Computed values

- Mg<sub>3</sub>O(OH)<sub>4</sub> (No. 164): r2SCAN+rVV10 atomic volume 8.2 Å³/atom
- ordered Hg<sub>0.2</sub>Cd<sub>0.8</sub>Te (No. 160): HSE calculated minimum direct band gap 1.03 eV, bandgap calculated with spin–orbit coupling (SOC) 0.73 eV; vs measured: Hg0.2Cd0.8Te (alloy, F-43m): band gap 1.05 eV (300 K, optical transmission)
- tetragonal BaSe<sub>3</sub>(100)/cubic BaF<sub>2</sub>(111) interface: r2SCAN+rVV10 with HSE06 band edges valence band offset E<sub>v</sub>(film) − E<sub>v</sub>(substrate) 3.96 eV, conduction band offset E<sub>c</sub>(film) − E<sub>c</sub>(substrate) -3.02 eV
- Sr<sub>3</sub>Co<sub>2</sub>O<sub>4</sub>Cl<sub>2</sub> (No. 139), (101)-oriented surface, 7.6 Å thick: HSE (remark: doubtful: the run may have ended in a false, metastable or unconverged electronic or spin state) magnetic moment 0.36 μ_B/atom
- Sc<sub>11</sub>Ge<sub>10</sub> (No. 139), T/K = 600: r²SCAN wavenumber below which vibrational modes carry 50% of the heat current 52 cm-1, wavenumber below which vibrational modes carry 90% of the heat current 135 cm-1
- TaTiFe (No. 74): AM05 electronic density of states near the Fermi level (within about 0.4 eV) 0.982 states/eV per atom, spin polarization near E<sub>F</sub> 9.64 %, maximum spin magnetic moment on a single atom 1.052 μB
- LaHg<sub>3</sub>Al (No. 107), ε<sub>biax</sub> = +0.5% in the (001) plane: DFT-LDA calculated E<sub>g</sub> 0.00 eV
- AgTe<sub>2</sub> (No. 194): r2SCAN+rVV10 real relative permittivity (n² − k²) at 633 nm -4.1, ε″(633 nm) 16
- CsAuGa<sub>2</sub> (No. 63): r²SCAN volume-specific absorption cross-section σ<sub>abs</sub>/V of a small sphere in H₂O (400–700 nm) 19 μm²/μm³, volume-specific absorption cross-section σ<sub>abs</sub>/V of a small sphere in H₂O (700–1350 nm) 5.7 μm²/μm³
- ScTiB<sub>4</sub> (No. 191): r²SCAN Sc-3d N(E<sub>F</sub>) per eV per Sc atom 0.51, Ti-3d N(E<sub>F</sub>) per eV per Ti atom 0.57, B-2p N(E<sub>F</sub>) per eV per B atom 0.076
- YScZr2N4 (Imma): r²SCAN second-order elastic constant C<sub>44</sub> 154 GPa, second-order elastic constant C<sub>55</sub> 153 GPa, second-order elastic constant C<sub>66</sub> 179 GPa
- IrSb<sub>3</sub> (No. 204), ε<sub>biax</sub> = -1.6% in the (111) plane: PET-MAD-S 1.6 (machine-learned potential) atomic volume 24.8 Å³/atom; vs measured: unstrained IrSb3 (Im-3): volume 24.73 Å³/atom (diffraction)